DFT results

Crystal, Space group, System, Method, Result, expt.
SrGa2Te4, I422, -, DD-r²SCANH with spin-orbit coupling, theoretical electronic band gap 0.89 eV, "SrGa2Te4 (I4/mcm): band gap = 0.93 eV (powder, 295 K, diffuse reflectance)"
manganese(II) aluminate spinel, -, at 600 K, r²SCAN+U, ω at 50% κ_ph accumulation 108 cm⁻¹; ω at 90% κ_ph accumulation 342 cm⁻¹, -
hexagonal Sn3Sc10As3, P-62m, -, r2SCAN meta-GGA, magnetic moment per atom 0.00 μ_B/atom, -
monoclinic Na3Cu(NO3)(P2O7)·3H2O, P21/m, -, r²SCAN and HSE06, static ε_r 5.7, -